Simulation summary

Crystal & Symmetry & System & experiment & Theory & Remark & Result \\
\hline
tetragonal Rh$_2$BaB$_2$ & I4/mmm & - & - & PBEsol & - & E$_{form}$ -0.5 eV per atom \\
monoclinic GaIn$_3$Te$_4$ & Pm & two-dimensional structure, 2 layers & - & r2SCAN+D3(BJ) & - & cleaving energy 0.2 J/m² \\
tetragonal Cr$_2$La$_3$N$_6$ & I4/mmm & - & - & r²SCAN & - & maximum magnetic moment on an individual atom 1.22 μB; spontaneous magnetization 0.00 T; abs(P(E$_F$)) 0.0 %; energy advantage of parallel spin alignment over the best alternative arrangement -7 meV per magnetic atom \\
MnAl2Te4 & Fmm2 & Ga substituting for Mn, 1 in 4 & - & LDA & doubtful: the moment doesn't fit the electron count, so bands are partly filled on this k-mesh & cell spin magnetic moment 4.752 μB; maximum atom-resolved spin moment 4.505 μB \\
Be2PN3 & Imm2 & no spin & - & PBE & - & calculated density 3.19 g/cc; cohesive energy per atom 5.43 eV per atom \\
tetragonal BaAgTeF & P4/nmm & - & - & r²SCAN & - & calculated density 6.49 g/cc; energy above the convex hull of competing phases -46 meV atom⁻¹; cohesive energy per atom 4.21 eV per atom \\
rutile titanium dioxide & - & - & static permittivity 114 (rutile, pigment) & r²SCAN & - & static dielectric constant κ 476 \\
monoclinic GdKCs$_2$Cl$_6$ & P2$_1$/c & - & - & PBE & - & calculated minimum vertical gap between the valence and conduction bands 3.03 eV \\
ZnCo(PO4)(OH) & P-1 & - & - & r2SCAN+U & - & average volume per atom 12 Å³/atom \\
D022 tantalum trialuminide & - & -3.6% biaxial strain in the (110) plane, other dimensions held & - & PBEsol & - & DOS within ~0.2 eV of E$_F$ 0.132 states/eV per atom; direction-averaged ρλ 54.83 10⁻¹⁶ Ω m²; energy difference ΔE with respect to the unstrained lattice 50.98 meV atom⁻¹; ⟨σ$_∥$⟩ (tension positive) -15.90 GPa \\
tetragonal NiBaAsH & P4/nmm & - & - & r²SCAN & - & rms group velocity of electrons at the Fermi energy 4.79 10⁵ m/s; intermediate plasma frequency ω$_p$ normalized to the smallest ω$_p$ 7.0 \\
Ir3Te8 & R-3 & - & - & r2SCAN+rVV10, from the optical spectrum & - & Drude plasma energy ħω_p 2.44 eV \\
VGeSi & P4/nmm & - & - & PBEsol & - & wavenumber of the lowest-lying optical phonon at the Brillouin zone centre (negative if imaginary) 157.1 cm⁻¹; basal-plane ρ$_e$-ph at 300 K 11.42 μΩ cm; phonon-limited electrical resistivity ρ$_c$ at 300 K 16.61 μΩ cm; λ$_e$-ph 0.229; electron mean free path at 300 K 10.19 nm \\
cubic boron nitride & - & -1.2% uniaxial strain along [110] & BN (hexagonal layered, P63/mmc): smallest direct gap 6.36 eV (film, 300 K, photocurrent excitation spectroscopy) & LDA & - & calculated E$_g$ (direct) 8.590 eV \\
orthorhombic thallium oxychloride & Pmmn & (0 0 1) surface & - & r2SCAN+rVV10 & - & surface semi-local DFT ionization potential (IP) 7.81 eV; surface semi-local DFT electron affinity (EA) 6.73 eV \\
defect chalcopyrite mercury gallium selenide & - & - & - & PBEsol & - & hole conductivity effective mass (directional harmonic mean) 0.210 m0; G$_H$ 20.26 GPa; Hill-averaged Young's modulus 51.30 GPa; c$_{11}$ 52.76 GPa; c$_{12}$ 23.84 GPa \\
Re$_3$SnAs$_6$ & #166 & element: Sn & - & r2SCAN+rVV10, harmonic & - & square root of the one-axis MSD of tin atoms at 298 K from vdW-corrected r²SCAN 0.063 Å \\
orthorhombic AlNa$_3$Sb$_2$ & Ibam & - & - & r2SCAN+rVV10 & - & calculated density 3.41 g/cc; energy above the convex hull of competing phases 0 meV atom⁻¹; cohesive energy per atom 2.61 eV per atom \\
monoclinic FeZr$_3$ & C2/m & - & - & r²SCAN & - & E$_{form}$ 0.0 eV per atom \\
cubic CrAsSe & P2$_1$3 & - & - & PBE & - & E$_{form}$ -0.3 eV per atom \\
tetragonal In$_3$Au$_2$Sb & I-42d & - & - & r²SCAN & - & average volume per atom 25 Å³/atom \\
SrCd2As2 & P-3m1 & - & - & r2SCAN+rVV10 & - & E$_{form}$ -0.8 eV per atom \\
LiMgN & Pnma & - & - & r²SCAN & - & highest hole effective mass in any crystal direction 4.85 m0; separation ΔE between the top valence band and the next lower band at the hole band edge 0.08 eV; minimum interband spacing to the next-higher band over near-edge electron states 0.00 eV; minimum VB1–VB2 splitting over states near the VBM 0.00 eV \\
tetragonal barium perrhenate & I-4 & - & - & r²SCAN & - & average volume per atom 18 Å³/atom \\
monoclinic VScB$_2$ & P2$_1$/m & (0 1 0) surface, 9.2 Å film & - & PBE & - & DOS within ~0.2 eV of E$_F$ 0.663 states/eV per atom \\
K2NiF4-type MgRb$_2$F$_4$ & - & - & - & PBEsol, harmonic & - & lowest Γ-point optical phonon frequency (PBEsol, negative if imaginary) 80 cm⁻¹; GGA-PBEsol frequency of the top Gamma-point phonon excluding the LO shift 412 cm⁻¹; PBEsol frequency of the softest cell-doubling mode (negative values denote imaginary modes) 33 cm⁻¹; most negative phonon frequency (PBEsol, 0 if no imaginary modes) 0 cm⁻¹; ω$_{max}$ (PBEsol phonons) 494 cm⁻¹; centroid of the PBEsol phonon density of states 211 cm⁻¹ \\
hexagonal Nb$_5$C$_6$ & P6$_3$/mcm & - & - & PBEsol & - & average volume per atom 12 Å³/atom \\
InTi$_2$C MAX phase & - & - & density 6.2 g/cm³ (theoretical density from lattice parameters) & r2SCAN+rVV10 & - & calculated density 6.21 g/cc; energy above the convex hull of competing phases -41 meV atom⁻¹; cohesive energy per atom 5.86 eV per atom; electronic density of states at the Fermi level N(E$_F$) 0.28 per eV per atom \\
orthorhombic FeCu$_2$GeS$_4$ & Fmm2 & +1.5% shear strain between [010] and [001] & - & PBE & - & magnetic moment per atom 0.0 μB per atom \\
tetragonal AlLi$_2$KH$_6$ & I4/mmm & - & - & r²SCAN & - & calculated density 1.12 g/cc; cohesive energy per atom 2.41 eV per atom \\
rhombohedral Al$_3$GaInAs$_5$ & R3m & (11-20) surface, 4.1 Å film & - & PW91 & - & surface IP 5.4 eV \\
monoclinic Rb$_2$SiS$_3$ & C2/m & - & - & r2SCAN+rVV10 & - & E$_{form}$ -1.3 eV per atom \\